Crystal & Space group & Case & Method & Remark & Result & measured \\
\hline
H1 Mo2 & P-31m, no. 162 & - & PBEsol & - & density 9.71 g/cm³; states at Fermi level 1.04 per eV per atom & - \\
Cd1 Cl3 Tl1 & Pnma, no. 62 & - & PBE & - & density 4.96 g/cm³; energy above competing phases -14 meV/atom; cohesive energy 2.53 eV/atom & Cd1 Cl3 Tl1 (phase not stated): density = 5.31 g/cm³ \\
rhombohedral Sb & R-3m & -2% biaxial strain in the (0001) plane & PBEsol & - & strain normal to the (0001) plane 2.442 % & - \\
half-Heusler HfPtGe & - & uniaxially strained by +2.4% along [001] & PET-MAD-S 1.6+D3(BJ) (machine-learned potential) & - & volume 19.0 Å³ per atom & - \\
Al2 Os1 P1 Th1 & I4mm, no. 107 & - & r2SCAN & - & shear modulus 59 GPa; Young's modulus 150 GPa & - \\
K2MnO4 & C2/m & double counting: following, kelvin: 600 & PBEsol+DMFT at 600 K, paramagnetic & - & gap of the paramagnet by DMFT 0.0 eV; paramagnet's largest lasting local moment along one axis by DMFT 0.9 μB; largest instantaneous local moment along one axis by DMFT 1.91 μB & - \\
Pt1 Ta1 Tl1 & F-43m, no. 216 & - & HSE06 & - & calculated least direct gap 1.44 eV & - \\
Mo1 S4 Ti1 & P-6m2, no. 187 & selenium substituting for sulfur (next to 3 Mo), 1 out of 16 & GFN1-xTB (tight binding) & doubtful: it relaxed to a cell whose proportions differ from the given one's by over 8% & density of states within about 0.4 eV of the Fermi level 0.415 states/eV per atom & - \\
C1 F1 K1 O3 Zn1 & P-6, no. 174 & - & r2SCAN & - & static dielectric constant 6.5 & - \\
C1 Hf2 N2 Zr1 & P3m1, no. 156 & - & PBEsol & - & volume 11.8 Å³ per atom & - \\
zinc-blende CdTe & F-43m & +3.6% biaxial strain in the (001) plane & PBEsol & - & Poisson's ratio (Hill average) 0.334; longitudinal speed of sound in a polycrystal 3.131 km/s; transverse speed of sound in a polycrystal 1.564 km/s; elastic Debye temperature 159.7 K & unstrained CdTe (F-43m): Debye temperature = 158 K (from elastic constants, from measured elastic constants); unstrained CdTe (zincblende, F-43m): Poisson's ratio = 0.41, longitudinal speed of sound = 3.4 km/s (300 K), transverse speed of sound = 1.7 km/s (300 K) \\
Al2 Co1 Cu1 & Fm-3m, no. 225 & - & PBEsol & - & density 6.091 g/cm³; mean distance to the nearest neighbour 2.500 Å; lattice constant a 5.773 Å; mean distance from the Co site to its 8 nearest neighbours 2.500 Å & - \\